Simulation summary

r2SCAN gives hexagonal Co3InGe2 in P6/mmm an elastic constant (C11) of 250 GPa, an elastic constant (C12) of 83.7 GPa, an elastic constant (C13) of 65.0 GPa, an elastic constant (C33) of 282 GPa and an elastic constant (C44) of 72.6 GPa.

r²SCAN+rVV10 predicts that Ge2P2S6 in Pc (remark: without LO-TO splitting) has a highest zone-center phonon frequency of 617 cm⁻¹.

r²SCAN+U gives trigonal Sr3MnSn2O9 in P-3m1 an energy above hull of 42 meV/atom, a density of 6.17 g/cm³ and a formation energy with spin-orbit coupling of -2.518 eV/atom.

r2SCAN gives β-HfB2O5 a rms displacement at 298 K (Hf, a) of 0.051 Å, a rms displacement at 298 K (Hf, b) of 0.048 Å, a rms displacement at 298 K (Hf, c) of 0.048 Å, a rms displacement at 298 K (B, a) of 0.057 Å, a rms displacement at 298 K (B, b) of 0.056 Å and a rms displacement at 298 K (B, c) of 0.056 Å.

r²SCANh predicts that rhombohedral K3B6O10Br in R3m (on the r2SCAN structure) has a computed least direct gap of 6.63 eV.

Experiment gives MgCd (Pmma) a volume of 21.31 Å³/atom (diffraction). r²SCAN+rVV10 predicts that B19 MgCd has a volume of 21 Å³ per atom.

r2SCAN gives trigonal Ni2SeS in P3m1 a formation energy of -0.3 eV per atom.

r²SCAN+rVV10 gives C12H8O2S in P21 an electrons per atom (filled shells, C 2p) of 2.7, a band centre from the valence band top (filled shells, C 2p) of -4.69 eV, an electrons per atom (filled shells, H 1s) of 0.7, a band centre from the valence band top (filled shells, H 1s) of -5.79 eV, an electrons per atom (filled shells, O 2p) of 4.4 and a band centre from the valence band top (filled shells, O 2p) of -3.90 eV.

r2SCAN gives orthorhombic BaAgInSn2 in Imm2 a resistivity at 300 K of 37 μΩ cm.

r²SCAN+rVV10 predicts that triclinic C8H20NiO8 in P-1 has a shear modulus of 15.1 GPa, a Young's modulus of 38.0 GPa, a Poisson ratio of 0.26, a density of 1.75 g/cm³, a hydrostatic bulk modulus of 17.9 GPa and a universal anisotropy index of 7.5.

r2SCAN gives tetragonal ZrTa2Fe3 in P4/mmm (spins ferromagnetic) a volume of 15 Å³ per atom.

r²SCAN+rVV10 shifted to the HSE06 gap gives cubic Cs2LiEuBr6 in Fm-3m a direct absorption at 589 nm of 11 per μm and an efficiency of an ideal solar cell 0.5 μm thick by direct absorption of 31.5 %.

optB86b-vdW+U predicts that half-Heusler DyPtBi has a density of states within about 0.4 eV of the Fermi level of 1.490 states/eV per atom, a spin polarisation near the Fermi level of -89.91 % and a largest spin moment on one atom of 4.826 μB.

r²SCAN+U gives triclinic CuNi9O10 in P-1 a magnetisation of 0.064 T.

r²SCAN+rVV10 predicts that monoclinic Rb2Y2UTe6 in C2/m has an energy above hull of 34 meV/atom, a cohesive energy of 4.31 eV/atom, a density of 5.15 g/cm³ and a formation energy with spin-orbit coupling of -1.456 eV/atom.

r2SCAN gives tetragonal Y4ZnSe3 in I4/mmm a volume of 24 Å³ per atom.

strained cells' levels (r²SCAN, without spin-orbit coupling) predicts that cubic NaBiTeSe in F-43m has a holes' deformation potential of 0.8 eV.

r²SCAN+rVV10 predicts that C12H14I2N2Zn in C2/c has a computed least direct gap with spin-orbit coupling of 4.11 eV.

r²SCAN with spin–orbit coupling predicts that triclinic Sn(PO4)(OH) in P-1 has a valence spin splitting of 0.00 meV, a valence spin splitting coefficient α of 0.00 eV Å, a conduction spin splitting of 0.00 meV and a conduction spin splitting coefficient α of 0.00 eV Å.

r2SCAN predicts that tetragonal Ti2AgAu in P4mm has a mean Bader basin volume (Ti) of 13.1 Å³, a mean Bader basin volume (Ag) of 19.1 Å³ and a mean Bader basin volume (Au) of 21.9 Å³.

r2SCAN gives tetragonal Nb2CoIr9 in P4/mmm a nearest neighbours (Co–Ir) of 2.70 Å, a nearest neighbours (Ir–Ir) of 2.70 Å and a nearest neighbours (Nb–Ir) of 2.72 Å.

r2SCAN predicts that Ti6FeCo in I4/mmm has a log moment slope with log volume of 4.43 and a hydrostatic bulk modulus of 121 GPa.

PBEsol gives TaFeIrNi in Pmmm a volume of 13 Å³ per atom.

r2SCAN predicts that cubic CoIrCuSi in F-43m has an interband ε2 (3 eV) of 10 and an interband ε2 (5 eV) of 8.2.

r2SCAN predicts that KBPO4F in Cc (at 300 K) has a median speed (heat carriers along the worst direction) of 1.9 km/s and a median lifetime (heat carriers along the worst direction) of 4.2 ps.

r2SCAN predicts that hexagonal ZrTi3 (11-22) in P63/mmc has a work function of 3.3 eV.

r²SCAN+rVV10 gives trigonal CsRbPuBr6 in P-31c an electron density of states mass of 14 m_e, an effective density of conduction states at 300 K of 1.4e+21 per cm³, a distance to the next conduction band of its spin of 0.00 eV, a distance to the conduction bottom of the other spin of 1.12 eV, a hole mass of 3.8 m_e and a hole density of states mass of 5.0 m_e.

r2SCAN predicts that YMg8Ag4 in I4/mmm has a width of hyperbolic range of 0.00 eV and a mean interband ε2 from 800 to 2500 nm of 43.

r2SCAN predicts that tetragonal Ni2RhCu in P4/mmm has a field gradient Vzz (Cu) of 0.72 ×10²¹ V/m², a field gradient's asymmetry (Cu) of 0.00, a quadrupole coupling size (Cu) of 3.83 MHz and a highest NQR line (Cu) of 1.92 MHz.

r2SCAN predicts that Hf6NiGa2 in P-62m has a quadrupole coupling size (Ga) of 39.2 MHz and a highest NQR line (Ga) of 19.6 MHz.

r2SCAN predicts that tetragonal strontium chromate in I41/amd has a bulk over shear modulus of 3.26, a longitudinal sound speed of 5.08 km/s, a transverse sound speed of 2.37 km/s, a mean sound speed of 2.67 km/s, a Debye temperature of 319 K and a minimum lattice thermal conductivity of 0.88 W/(m K).

r2SCAN predicts that monoclinic Li6NBrCl2 in C2/m has a formation energy of -1.3 eV per atom.